DFT results

monoclinic BaPu(AsO4)2 (space group C2/m, no. 12) by DFT-r2SCAN → formation enthalpy -2.31 eV/atom
hexagonal Sc2NI (space group P63/mmc, no. 194) by DFT-r2SCAN → formation enthalpy -1.33 eV/atom
Ni2In-type Zr2Al by DFT-r2SCAN → formation enthalpy -0.39 eV/atom
monoclinic Rb2Co3F8 (space group C2/m, no. 12) by r²SCAN+U → formation enthalpy -2.55 eV/atom
orthorhombic MnRuSi (space group Pnma, no. 62) by DFT-r2SCAN → formation enthalpy -0.53 eV/atom
tetragonal SrLa2B15H2 (space group I4/mmm, no. 139) by DFT-PBEsol → formation enthalpy -0.52 eV/atom
orthorhombic YPb2 (space group Cmcm, no. 63) by DFT-PBEsol → formation enthalpy -0.46 eV/atom [experiment: YPb2 (phase not stated): formation enthalpy = -111.7 kJ/mol, or -0.3859 eV/atom (direct isoperibol calorimetry)]
Al3SbO7 (space group R3m) by DFT-r2SCAN → formation enthalpy -2.58 eV/atom
Na4Ca2MgGe2N6 (space group C2/m) by DFT-r2SCAN → formation enthalpy -0.52 eV/atom
tetragonal Zr2Ga (space group I4/mcm, no. 140) by DFT-r2SCAN → formation enthalpy -0.53 eV/atom [experiment: formation enthalpy = -160 kJ/mol, or -0.553 eV per atom (by direct synthesis calorimetry)]
Co2Ni (space group Fd-3m) by DFT-r2SCAN → formation enthalpy 0.21 eV/atom
Li3Ag3CuF8 (space group C2/m) by r²SCAN+U → formation enthalpy -2.09 eV/atom
orthorhombic Ti3Ta2NbW3Al3 (space group Cmm2, no. 35) by DFT-HSE06 → formation enthalpy -0.26 eV/atom
rhombohedral NiSb3(PO4)6 (space group R3, no. 146) by r²SCAN+U → formation enthalpy -2.07 eV/atom
hexagonal AlCo3Ge2 (space group P6/mmm, no. 191) by DFT-HSE06 (remark: doubtful: it includes the strain energy of another functional's geometry) → formation enthalpy -0.06 eV/atom
LaPd3Sb2 (space group C2/m) by DFT-r2SCAN → formation enthalpy -0.88 eV/atom
rhombohedral Sc2AuAl3 (space group R-3m, no. 166) by DFT-r2SCAN → formation enthalpy -0.66 eV/atom
hexagonal Ru3Rh (space group P-6m2, no. 187) by DFT-HSE06 → formation enthalpy 0.01 eV/atom
rhombohedral In4NPAs2 (space group R3m, no. 160) by SevenNet-0 (machine-learned potential) → formation enthalpy 0.00 eV/atom
Pd2Zn3 (space group R-3m) by DFT-r2SCAN → formation enthalpy -0.47 eV/atom
NiAs-type ScTe (space group P63/mmc) by optPBE-vdW → formation enthalpy -1.19 eV/atom
triclinic Sc2W2BC2 (space group P1, no. 1) by DFT-r2SCAN → formation enthalpy -0.44 eV/atom
Ca3NiAu (space group C2/m) by DFT-r2SCAN → formation enthalpy -0.38 eV/atom
trigonal K3I2Br (space group P-3m1, no. 164) by DFT-r2SCAN → formation enthalpy -1.80 eV/atom
Sr2InNbO6 (space group P21/c) by HSE06+D3 → formation enthalpy -2.80 eV/atom
trigonal ZnPtAsO6 (space group P-31c, no. 163) by DFT-r2SCAN → formation enthalpy -1.05 eV/atom
hexagonal WZrC2 (space group P-6, no. 174) by MS-PBEl → formation enthalpy 0.06 eV/atom
ThCr2Si2-type BaPd2As2 (space group I4/mmm) by LAK → formation enthalpy -0.74 eV/atom
monoclinic SrLaMnRuO6 (space group Pc, no. 7) by r²SCAN+U → formation enthalpy -2.58 eV/atom
hexagonal Mn4AlC2As (space group P-6m2, no. 187) by DFT (LDA) (remark: doubtful: it includes the strain energy of another functional's geometry) → formation enthalpy -0.17 eV/atom
K3CuAg2C6 (space group C2/m) by DFT-PBEsol (remark: doubtful: it relaxed to a cell whose proportions differ from the given one's by over 8%) → formation enthalpy 0.40 eV/atom
Cs2MgTiTe4 (space group I-42m) by DFT-r2SCAN → formation enthalpy -1.10 eV/atom